First-principles data

3R-ScCuO2, biaxial ε∥ = +3%, (0001) plane by r²SCAN-L -> mean atomic volume 13.4 A^3/atom; vs expt.: unstrained ScCuO2 (R-3m): volume 12.75 Å³/atom (diffraction)
SrCaRhZn in R3m, rhombohedral by r²SCAN+rVV10 -> Sr 4d partial density of states at the Fermi level per eV per Sr atom 0.77, Ca 3d partial density of states at the Fermi level per eV per Ca atom 0.47, Rh 4d partial density of states at the Fermi level per eV per Rh atom 0.56, Zn 3d partial density of states at the Fermi level per eV per Zn atom 0.018
FeNi2W in P4/mmm, tetragonal by EAM (force field) -> mean atomic volume 11.9 A^3/atom
Y2CS in R-3m by r²SCAN-L -> ΔHf -1.53 eV per atom
UCCl in C2/m, monoclinic by r²SCAN+rVV10 -> energy per unit area required to peel a layer from the bulk 16.1 meV/Å², exfoliation energy without dispersion correction 1.66 meV/Å²
CaMg5Pt2 in Immm by r2SCAN -> DOS at EF 0.47 per eV per atom
Sn2Sb in I4/mmm, tetragonal by r²SCAN+rVV10 -> real relative permittivity (n² − k²) at 633 nm -33, optical dielectric constant (imaginary part, 633 nm) 43
Sn3N4 in Pnma by r²SCAN+SOC -> theoretical energy band gap 0.71 eV; vs expt.: Sn3N4 (γ, spinel, Fd-3m): band gap 1.55 eV
LaCdPS in R-3m, rhombohedral, shear strain of +3.6% between the [0001] and [1-100] directions by HSE06 -> theoretical energy band gap 1.15 eV
SrPt2Zn5 in Immm, orthorhombic by r2SCAN -> L* value 87, a* value -2, CIELAB b* (+ yellow, − blue) 4, CIE 1976 a,b chroma 5
KNa2LiBr4 in Cmcm, orthorhombic by r²SCAN+rVV10 -> theoretical direct gap Eg^dir 4.97 eV
Rb2AgYF6 in Fm-3m, cubic by B3LYP -> theoretical energy band gap 5.06 eV